First-principles data

Task: estimate the r2SCAN+rVV10 result for Cl₄MoOTl (space group No. 5).
Answer: lowest optical phonon at the zone centre (negative if imaginary) 35.03 cm⁻¹

Task: estimate the r2SCAN meta-GGA result for AlAsPTl (space group No. 9).
Answer: lowest optical phonon at the zone centre (negative if imaginary) 49.89 cm⁻¹

Q: What does DFT (PBEsol) give for Rb2SrSnS4 (space group I-42m)?
A: The lowest optical phonon at the zone centre (negative if imaginary) is 57.79 cm⁻¹, the mean electronic relative permittivity is 4.584, the long-wavelength refractive index (mean over directions) is 2.141 and the birefringence (extraordinary less ordinary index) is 0.085.

Q: What does r2SCAN meta-GGA give for CuCd2Zn3O6 (space group R3) (remark: doubtful: the run may have ended in a false, metastable or unconverged electronic or spin state)?
A: The lowest optical phonon at the zone centre (negative if imaginary) is -1332 cm⁻¹.

Task: estimate the r2SCAN meta-GGA result for AlB4N5 (space group Imm2) (at 12 GPa).
Answer: lowest optical phonon at the zone centre (negative if imaginary) 306.4 cm⁻¹, mean lattice thermal conductivity at 300 K 238.7 W/(m K) and mean lattice thermal conductivity at 300 K with a single isotope of each element 274.6 W/(m K)

Task: estimate the HSE06 hybrid DFT result for beta-Cu₃Ti (-1.5% uniaxial strain parallel to [100]).
Answer: lowest optical phonon at the zone centre (negative if imaginary) 107.4 cm⁻¹

Task: estimate the PET-OMAD-S+D3(BJ) (machine-learned potential) result for SrBi2O4 (space group C2/m) (+1.5% biaxial strain in the (100) plane, other dimensions held).
Answer: lowest optical phonon at the zone centre (negative if imaginary) 43.03 cm⁻¹

Task: estimate the DFT (PBEsol) result for ScIn2GaN4 (space group C2/m) (-1.5% biaxial strain in the (010) plane).
Answer: lowest optical phonon at the zone centre (negative if imaginary) 119.1 cm⁻¹, mean electronic relative permittivity 9.692 and long-wavelength refractive index (mean over directions) 3.113

Task: estimate the PET-OMat-S (machine-learned potential) result for Al₃Rh (space group No. 63).
Answer: lowest optical phonon at the zone centre (negative if imaginary) 116.5 cm⁻¹

Task: estimate the DFT (PBEsol) result for Ru2Cu (space group P-6m2).
Answer: lowest optical phonon at the zone centre (negative if imaginary) 62.79 cm⁻¹

Task: estimate the vdW-DF2 result for SiZn₂ (space group No. 225).
Answer: lowest optical phonon at the zone centre (negative if imaginary) 100.4 cm⁻¹

Task: estimate the r2SCAN meta-GGA result for VPt (space group P4/mmm) (+4.5% biaxial strain in the (100) plane).
Answer: lowest optical phonon at the zone centre (negative if imaginary) 124.3 cm⁻¹

Task: estimate the DFT (PBEsol) result for Ge₂O₇ScY (space group No. 5).
Answer: lowest optical phonon at the zone centre (negative if imaginary) 79.19 cm⁻¹, mean electronic relative permittivity 3.770 and long-wavelength refractive index (mean over directions) 1.942

Q: What does r2SCAN meta-GGA give for O₄SbSc (space group No. 65) (+0.8% uniaxial strain parallel to [010])?
A: The lowest optical phonon at the zone centre (negative if imaginary) is 125.5 cm⁻¹, the mean lattice thermal conductivity at 300 K is 34.60 W/(m K) and the mean lattice thermal conductivity at 300 K with a single isotope of each element is 34.79 W/(m K).

Task: estimate the PET-MAD-S 1.6 (machine-learned potential) result for ordered Sc₀.₂₅Ga₀.₅Al₀.₂₅N (space group No. 166).
Answer: lowest optical phonon at the zone centre (negative if imaginary) 107.4 cm⁻¹

Q: What does DFT (PBEsol) give for Co₂Ge₂Pb (space group No. 164)?
A: The lowest optical phonon at the zone centre (negative if imaginary) is 30.57 cm⁻¹.

Task: estimate the r2SCAN+D3(BJ)-ATM result for Li2O (space group Fm-3m) (+2.4% biaxial strain in the (110) plane, other dimensions held).
Answer: lowest optical phonon at the zone centre (negative if imaginary) 413.3 cm⁻¹, mean electronic relative permittivity 2.742 and long-wavelength refractive index (mean over directions) 1.656
Experimentally, unstrained Li2O (Fm-3m) has an electronic permittivity of 2.68 (infrared reflectivity). Experimentally, unstrained Li2O (antifluorite (C1), Fm-3m) has a refractive index of 1.644 (at 589 nm).

Q: What does DFT (PBEsol) give for PbSn₄Te₅ (space group No. 12)?
A: The lowest optical phonon at the zone centre (negative if imaginary) is 31.52 cm⁻¹.

Q: What does r2SCAN meta-GGA give for NiOZr₃ (space group No. 63) ((010) plane strained biaxially by -0.75%)?
A: The lowest optical phonon at the zone centre (negative if imaginary) is 88.10 cm⁻¹.

Task: estimate the r2SCAN meta-GGA result for Mg2Al2O5 (space group Ima2).
Answer: lowest optical phonon at the zone centre (negative if imaginary) -216.5 cm⁻¹, mean electronic relative permittivity 2.993 and long-wavelength refractive index (mean over directions) 1.730

Q: What does r2SCAN meta-GGA give for S₅SeZn₆ (space group No. 21)?
A: The lowest optical phonon at the zone centre (negative if imaginary) is 79.61 cm⁻¹, the mean lattice thermal conductivity at 300 K is 21.80 W/(m K) and the mean lattice thermal conductivity at 300 K with a single isotope of each element is 23.20 W/(m K).

Q: What does SevenNet-0 (machine-learned potential) give for GaNbNi₄ (space group No. 12) ((010) plane strained biaxially by -2%)?
A: The lowest optical phonon at the zone centre (negative if imaginary) is 109.0 cm⁻¹.

Q: What does r2SCAN meta-GGA give for TiAuIn2 (space group P4/mmm) (-3.6% uniaxial strain along [001])?
A: The lowest optical phonon at the zone centre (negative if imaginary) is 55.32 cm⁻¹.

Q: What does r2SCAN meta-GGA give for YGaF6 (space group Fm-3m)?
A: The lowest optical phonon at the zone centre (negative if imaginary) is -30.45 cm⁻¹, the mean electronic relative permittivity is 1.965, the long-wavelength refractive index (mean over directions) is 1.402 and the birefringence (extraordinary less ordinary index) is 0.000.

Task: estimate the DFT (PBEsol) result for CaZrGeO5 (space group C2/c) (-1.6% biaxial strain in the (001) plane).
Answer: lowest optical phonon at the zone centre (negative if imaginary) -54.77 cm⁻¹, mean electronic relative permittivity 3.964 and long-wavelength refractive index (mean over directions) 1.991

Q: What does r2SCAN meta-GGA give for GaK₂O₄Sc (space group No. 10)?
A: The lowest optical phonon at the zone centre (negative if imaginary) is 119.9 cm⁻¹, the mean electronic relative permittivity is 3.591 and the long-wavelength refractive index (mean over directions) is 1.895.

Q: What does r2SCAN meta-GGA give for ordered HgSe₀.₄Te₀.₆ (space group No. 160) (+0.75% uniaxial strain parallel to [1-100])?
A: The lowest optical phonon at the zone centre (negative if imaginary) is 15.23 cm⁻¹.

Task: estimate the HSE06+D3 result for BiFTe (space group No. 156) (-0.8% uniaxial strain parallel to [11-20]).
Answer: lowest optical phonon at the zone centre (negative if imaginary) 78.65 cm⁻¹

Task: estimate the DFT (PBEsol) result for Ba₃MoO₆ (space group No. 12) ((001) plane strained biaxially by +1.5%).
Answer: lowest optical phonon at the zone centre (negative if imaginary) 39.91 cm⁻¹, mean electronic relative permittivity 4.929 and long-wavelength refractive index (mean over directions) 2.220

Task: estimate the r2SCAN meta-GGA result for LaInTe2 (space group R3m) (-2% uniaxial strain along [11-20]).
Answer: lowest optical phonon at the zone centre (negative if imaginary) 42.22 cm⁻¹, mean electronic relative permittivity 9.603 and long-wavelength refractive index (mean over directions) 3.099

Task: estimate the DFT-LDA result for S₄SeSn (space group No. 10).
Answer: lowest optical phonon at the zone centre (negative if imaginary) 77.36 cm⁻¹

Q: What does DFT (PBEsol) give for BaHg₂ (space group No. 74)?
A: The lowest optical phonon at the zone centre (negative if imaginary) is 32.90 cm⁻¹.